tetragonal Co2 Ga4 Rh1 [#139] by r2SCAN => log-log slope of magnetic moment versus volume 2.66, inverse volume compressibility 153 GPa
CrSnS2 [R-3m] by r2SCAN => log-log slope of magnetic moment versus volume 0.39, inverse volume compressibility 65.5 GPa
hexagonal Fe12 P7 Ti2 [#174] by r2SCAN => log-log slope of magnetic moment versus volume 3.51, inverse volume compressibility 178 GPa
monoclinic Fe1 Ta1 Te2 [#14] by r2SCAN+rVV10 => log-log slope of magnetic moment versus volume 0.56, inverse volume compressibility 32.8 GPa
cubic B1 Co3 Zr1 [#221] by r2SCAN => log-log slope of magnetic moment versus volume 4.58, inverse volume compressibility 185 GPa
monoclinic dichromium nitride [#13] by r2SCAN => log-log slope of magnetic moment versus volume 1.15, inverse volume compressibility 149 GPa [lab value: Cr2N (P-31m): bulk modulus 275 GPa (powder, synchrotron X-ray diffraction in a diamond anvil cell)]
tetragonal Mn6 Rh1 Ru1 [#123] by r2SCAN => log-log slope of magnetic moment versus volume 0.72, inverse volume compressibility 120 GPa
Sc2MgCo [P4/mmm] by r2SCAN => log-log slope of magnetic moment versus volume 0.82, inverse volume compressibility 64.4 GPa
tetragonal Mo1 Pd3 Pt4 [#139] by r2SCAN => log-log slope of magnetic moment versus volume 1.89, inverse volume compressibility 238 GPa
Y8Ge5S [I-4] by r2SCAN => log-log slope of magnetic moment versus volume 0.46, inverse volume compressibility 70.3 GPa
MnCoSi2 [P4/mmm] by r2SCAN => log-log slope of magnetic moment versus volume 6.19, inverse volume compressibility 251 GPa
orthorhombic In1 La4 Si3 [#25] by r2SCAN => log-log slope of magnetic moment versus volume 0.16, inverse volume compressibility 63.5 GPa
tetragonal Ag2 Yb1 [#139] by r2SCAN => log-log slope of magnetic moment versus volume -1.96, inverse volume compressibility 65.6 GPa
LuFe6Ge6 [P6/mmm] by r2SCAN => log-log slope of magnetic moment versus volume 0.88, inverse volume compressibility 130 GPa
monoclinic Al11 Mn1 Y1 [#12] by r2SCAN => log-log slope of magnetic moment versus volume 2.18, inverse volume compressibility 86.1 GPa
Eu2Ge [Pnma] by r2SCAN => log-log slope of magnetic moment versus volume -0.01, inverse volume compressibility 31.9 GPa